DFT results

PbPdSi(P2O7)2 (P21/m); r²SCAN; K0: 66 GPa
TlInGeCl6 (P312, No. 149); r2SCAN+rVV10; volume per atom: 30 A^3/atom
Pr2Co2I(10-10) slab (P63/mmc, No. 194), outermost layer a half-occupied layer of Pr, subsurface Co2I; r2SCAN+rVV10 (remark: 4f moments left out); magnetic moment within the atomic spheres of the uppermost Co atoms: 1.42 μ_B
chromium tantalate (CrTaO4) (C2/m, No. 12), temperature: 300; Boltzmann equation in PET-OMat, on a structure that the potential relaxed and DFT didn't; direction-averaged lattice thermal conductivity at 300 K from the phonon BTE with a machine-learning interatomic potential: 20.00 W m⁻¹ K⁻¹; maximum directional lattice thermal conductivity κ_lat at T = 300 K (BTE with MLIP force constants): 28.22 W m⁻¹ K⁻¹; lowest principal lattice thermal conductivity (LTC) at 300 K from a phonon BTE calculation with a machine learning potential (MLP): 15.45 W m⁻¹ K⁻¹; anisotropy factor κ_lat(max)/κ_lat(min) at T = 300 K from the BTE with MLIP force constants: 1.83; mean phonon thermal conductivity κph at 300 K for isotopically pure material (Boltzmann transport, machine-learned force field): 20.04 W m⁻¹ K⁻¹; average phonon linewidth as a percentage of frequency at 300 K from a BTE calculation with a machine learning potential (MLP): 1.00 %
Mg14Si5O24 (Pbam, No. 55), ε_biax = +1% in the (001) plane; HISS; computed minimum direct band gap: 7.777 eV
Ba2CaSnSe4 (P2/m, No. 10), holes; HSE06 with spin–orbit coupling; Seebeck coefficient α for a doping density of 1e+18/cm³ at 600 K: 671 μV/K; Seebeck coefficient α for a doping density of 1e+19/cm³ at 600 K: 474 μV/K; Seebeck coefficient α for a doping density of 1e+20/cm³ at 600 K: 286 μV/K; Seebeck coefficient α for a doping density of 1e+21/cm³ at 600 K: 125 μV/K
Sc3Co2Cu (P4/mmm); r²SCAN; Vzz at the Co nucleus: 0.68 ×10²¹ V/m²; asymmetry parameter of the electric field gradient at Co: 0.00; size of the Co NMR quadrupolar coupling CQ: 6.91 MHz; highest Co NQR frequency: 1.48 MHz; Vzz at the Cu nucleus: -1.49 ×10²¹ V/m²; asymmetry parameter of the electric field gradient at Cu: 0.00
Co2Ni8Zn(100) slab (C2/m, No. 12), 6.1 Å thin film; HISS (remark: doubtful: it includes the strain energy of another functional's geometry); γ_surf: 1.2 J/m2
Co3Al4(11-20) slab (R3m, No. 160), 5.4 Å thin film; HSE06; N(E) within ~0.2 eV of EF: 0.211 states/eV per atom; spin polarisation near the Fermi level: 27.99 %; largest atomic spin magnetic moment: 2.042 μ_B
Ba2Br5 (Ibam, No. 72); r²SCAN; ΔHf: -2.3 eV per atom
CaNiGe3 (I4mm); r²SCAN; ρλ along the worst axis: 18.2 ×10⁻¹⁶ Ω m²
Na2BeSe2 (Ibam, No. 72); r2SCAN+rVV10; volume per atom: 21 A^3/atom
Zr4TiC5(001) slab (I4/mmm, No. 139), 11.5 Å thin film; HSE06; computed electronic band gap: 0.0 eV
GaTaF6 (Fm-3m, No. 225); r²SCAN (remark: has imaginary modes); most negative phonon frequency: -34 cm⁻¹; maximum phonon frequency: 687 cm⁻¹
Y2Au2GeSi (P3m1, No. 156); r²SCAN; CIELAB lightness: 82; a* (CIELAB colour): -2; b*: 10; C*ab: 10
KNa3Mg2Si2S8 (P422, No. 89); r2SCAN+rVV10; ρ_calc: 2.33 g/cm³; cohesive energy of the solid: 3.89 eV per atom
Cs2AuIF8 (Immm, No. 71); r²SCAN; C44: 5.9 GPa; C55: 9.5 GPa; C66: 6.0 GPa
Eu2(CN2)F2 (P-3m1, No. 164); r²SCAN; μ_Eu: 6.74 μ_B
CsRbSnCl4 (I4mm, No. 107); r2SCAN+rVV10 shifted to the HSE06 gap; computed absorption threshold measured from the band-gap energy: 0.00 eV; direct absorption onset at α = 10 μm⁻¹: 2.19 eV; α at 589 nm (direct transitions only): 3.7 per μm; η_max of an ideal 0.5 μm thick solar cell (direct transitions only): 21.1 %
Li2TeO3 (C2/c), electrons; r2SCAN with spin–orbit coupling; peak τ-scaled power factor σS²/τ at 300 K: 8.3 ×10¹⁰ W/(m K² s); peak τ-scaled power factor σS²/τ at 600 K: 13 ×10¹⁰ W/(m K² s); peak τ-scaled power factor σS²/τ at 900 K: 16 ×10¹⁰ W/(m K² s)
Ca2Pt4AgSb3 (P-4m2, No. 115); PBEsol; ΔHf: -0.6 eV per atom
Zn2Ga5Sn (Immm, No. 71); r²SCAN; Zn 3d orbital occupancy per atom: 9.9; occupied Zn 3d band center relative to the Fermi level: -7.99 eV; Ga 4s orbital occupancy per atom: 1.3; occupied Ga 4s band center relative to the Fermi level: -5.82 eV; Ga 4p orbital occupancy per atom: 2.1; occupied Ga 4p band center relative to the Fermi level: -4.23 eV
Nb6WRh (I4/mmm); r²SCAN; ħω_p (intraband, unscreened): 5.48 eV; minimum unscreened plasma energy over polarizations: 4.41 eV; lowest plasmon energy: 11.39 eV; LSPR quality factor −ε′/ε″ (λ = 633 nm): 0.32; absorptance averaged over the solar spectrum in the opaque limit: 31 %; luminous transmittance T_lum for a 10 nm thin film: 16 %
CuAsTe3 (Cmc21); MACE-MPA-0 (machine-learned potential) (remark: without LO-TO splitting); maximum zone-center phonon frequency (no LO-TO splitting): 159 cm⁻¹
NbAg2 (P6/mmm); r²SCAN; volume per atom: 17 A^3/atom
RuPtP (F-43m, No. 216); SOGGA; volume per atom: 14 A^3/atom
SrBi2O4(100) [C2/m] on top of ScAlN2(110) [Pmc21] [wurtzite (10-10)]; r2SCAN+rVV10 with HSE06 band edges; valence band step from ScAlN2 to SrBi2O4: -0.98 eV; conduction band step from ScAlN2 to SrBi2O4: -1.65 eV
Hf2RuAu3 (P4mm, No. 99); r²SCAN; ρλ along the worst axis: 33.9 ×10⁻¹⁶ Ω m²
scheelite-type LuVO4 (I41/a); HSE06; computed electronic band gap: 4.2 eV; vs observed: LuVO4 (I41/amd): band gap 3.79 eV (normal-incidence reflectance maximum)
quadruple perovskite TmCu3Fe4O12 (Im-3, No. 204); r2SCAN+U; C11: 343 GPa; C12: 148 GPa; C44: 104 GPa
Sr2Cr3As2O2 (I-4m2, No. 119), external pressure of 4 GPa; r²SCAN; lowest q = 0 optical phonon frequency ν_opt (minus sign if imaginary): 94.05 cm⁻¹
tetragonal tungsten disilicide (I4/mmm, No. 139); r²SCAN; K0: 235 GPa; vs observed: bulk modulus 222 GPa